r²SCAN predicts that Ta3C (space group P6322) has a total magnetic moment per atom of 0.00 μB/atom.
Experimentally, CuF2 (monoclinic distorted rutile, P21/c) has an ordered moment of 0.75 μB (for Cu, neutron powder diffraction). r2SCAN+U gives CuF2 (space group Pbcn) a largest magnetic moment from the spin density integrated over an atomic sphere of 0.80 μB and an energy difference E_non-AM − EAM between the most stable non-altermagnetic and altermagnetic orders of -1.9 meV per magnetic atom.
r2SCAN + spin-orbit coupling predicts that tetragonal MnNiRhGe (manganese nickel rhodium germanide) (space group I-4m2) has a Ni orbital moment for magnetization along the c axis of 0.029 μB and a local orbital moment on Ni for spin quantisation along the a axis of 0.017 μB.
r2SCAN + spin-orbit coupling predicts that monoclinic antimony selenide (space group P2_1/m) (remark: The undoped crystal's own electrons and holes change the coefficient by 10 μV/K or more up to 10¹⁸ per cm³ at 600 K and up to 10¹⁹ at 900 K, and the second set's often at heavier doping and lower temperature too. Those values hang on the gap, and on giving electrons and holes the same relaxation time. r2SCAN usually makes a gap too narrow. HSE06 gives these bands a gap of 0.42 eV) has a Seebeck coefficient S of the undoped material at 300 K along the principal axis of lowest conductivity of -341 μV K⁻¹, a Seebeck coefficient S of the undoped material at 600 K along the principal axis of lowest conductivity of -226 μV K⁻¹ and a Seebeck coefficient S of the undoped material at 900 K along the principal axis of lowest conductivity of -200 μV K⁻¹.
r2SCAN+rVV10 with HSE06 band edges predicts that a KCl(100) (Fm-3m)/ScNiBi(100) (F-43m) stack has a valence band discontinuity ΔEv (positive if higher in KCl) of -5.91 eV and a conduction band discontinuity ΔEc (positive if higher in KCl) of 0.479 eV.
r²SCAN gives the (110) surface plane of tetragonal TiMo2P (titanium molybdenum phosphide) (space group I-42m) a surface energy per unit area of 1.89 J m-2.
HSE gives the Ga-Ti pair (Ga_Al–Ti_Al) in alpha-alumina an association energy ((Ga_Al–Ti_Al)^• from Ga_Al^× + Ti_Al^•, energy cost of separating the pair) of 0.05 eV, an association energy ((Ga_Al–Ti_Al)^× from Ga_Al^× + Ti_Al^×, energy cost of separating the pair) of 0.04 eV and an association energy ((Ga_Al–Ti_Al)′ from Ga_Al^× + Ti_Al′, energy cost of separating the pair) of 0.03 eV.
r²SCAN predicts that tetragonal MgZnBe2S4 (magnesium zinc beryllium sulfide) (space group I-4) (temperature: 300, grain: 20) has a c-axis lattice thermal conductivity at 300 K from the Boltzmann transport equation with r2SCAN of 15.37 W m-1 K-1.
r²SCAN predicts that VP2 (space group C2/m) (-1.6% uniaxial strain along [001]) has a D(E) averaged from about 0.2 eV below to about 0.2 eV above EF of 0.121 states/eV per atom, an elastic strain energy of 3.614 meV atom⁻¹ and a longitudinal stress in uniaxial tension (+) or compression (−) of -5.376 GPa.
r²SCAN predicts that the (001) surface plane of monoclinic Ba2Mg3Si4 (barium magnesium silicide) (space group C2/m) (Si termination above Ba) has a mean in-plane tensile surface stress of 1.3 N/m.
r²SCAN predicts that MnFe2PtCo2 (space group P4mm) (remark: doubtful: it relaxed to a cell whose proportions differ from the given one's by over 8%) has a mean atomic volume of 12.6 Å³ per atom.
r²SCAN gives a Pb atom occupying an Ag lattice site (Pb_Ag) (site 1 of 2) in trigonal Co-Ag compound CoAg (space group P3m1) (1 in 18) a D(E) averaged from about 0.4 eV below to about 0.4 eV above EF of 0.594 states/eV per atom, a spin polarization near EF of -55.21 % and a max. atomic spin moment ms of 2.146 μB.
In experiments on Sr3SbN (Pm-3m), the band gap is 1.15 eV (powder, diffuse reflectance) and the optical gap is 1.15 eV (at an unstated temperature, by diffuse reflectance, on a powder). HSE gives Sr3SbN (space group P63/mmc) a calculated min. direct gap of 1.45 eV and a bandgap calculated with spin–orbit coupling (SOC) of 1.39 eV.
HLE16 predicts that orthorhombic BaZnMnO4 (barium zinc manganese oxide) (space group Fmm2) has a total magnetic moment per atom of 0.00 μB/atom.
r²SCAN predicts that tetragonal CsK2CoO2 (cesium potassium cobalt oxide) (space group I4/mmm) has an n-type DOS effective mass of 3.3 m_0, a Nc at 300 K of 1.5e+20 cm^-3, a ΔE to next CB (same spin) of 0.00 eV, a mh of 8.5 m_0, a hole density-of-states effective mass of 15 m_0 and a valence-band effective DOS at 300 K of 1.4e+21 cm^-3.
r2SCAN + spin-orbit coupling predicts that holes in sudovikovite (platinum diselenide) (remark: The undoped crystal's own electrons and holes change the coefficient by 10 μV/K or more up to 10²⁰ per cm³ at 300 K, up to 10²⁰ at 600 K and up to 10²¹ at 900 K, and the second set's often at heavier doping and lower temperature too. Those values, of which some even have their sign reversed, hang on the overlap, and on giving electrons and holes the same relaxation time. r2SCAN can close a real gap. HSE06 gives these bands no gap) has a max. power factor/τ (T = 300 K) of 6.3 ×10¹⁰ W/(m K² s), a max. power factor/τ (T = 600 K) of 18 ×10¹⁰ W/(m K² s) and a max. power factor/τ (T = 900 K) of 33 ×10¹⁰ W/(m K² s).
r²SCAN gives the (001) surface plane of ThCr2Si2-type LaPd2As2 (half a layer of La termination above As) a surface energy per unit area of 1.08 J m-2.
r²SCAN gives monoclinic MnV11N6H2 (space group Cm) a mean atomic volume of 9.4 Å³ per atom.
r2SCAN+rVV10 predicts that orthorhombic Ag2AsSe2S (space group Cmc2_1) has a principal component of the electric field gradient at the selenium site of 35.4 ×10²¹ V/m², a η of the EFG at Se of 0.20, a principal component of the electric field gradient at the sulfur site of -14.6 ×10²¹ V/m², a η of the EFG at S of 0.89, an absolute value of the nuclear quadrupole coupling constant of sulfur of 24.5 MHz and a highest zero-field quadrupole resonance frequency of the S nuclei of 13.8 MHz.
r2SCAN+rVV10 gives monoclinic La4Bi2N2Se (space group C2/m) a La 5d PDOS at EF (states/eV/La atom) of 0.18, a La 4f PDOS at EF (states/eV/La atom) of 0.030, a Bi 6s PDOS at EF (states/eV/Bi atom) of 0.014, a Bi 6p PDOS at EF (states/eV/Bi atom) of 0.48, a N 2p PDOS at EF (states/eV/N atom) of 0.034 and a Se 4p PDOS at EF (states/eV/Se atom) of 0.010.
r²SCAN predicts that Ca2AgSn (space group Fm-3m) has a bulk modulus B0 of 44 GPa.
r²SCAN gives CoAl12 (space group Im-3) an ωp of 6.08 eV, an rms band velocity at the Fermi level of 7.63 ×10⁵ m/s and an interconnect figure of merit ρλ of 11.2 ×10⁻¹⁶ Ω m².
r²SCAN predicts that tetragonal La8Sn5S (lanthanum tin sulfide) (space group I-4) has an avg. Bader vol. (La) of 26.4 Å³, an avg. Bader vol. (Sn) of 42.9 Å³ and an avg. Bader vol. (S) of 32.0 Å³.
PBEsol with the coupling to phonons gives antiperovskite Cr3GaN (space group Pm-3m) a linear specific heat coefficient of 18.80 mJ/(mol K²).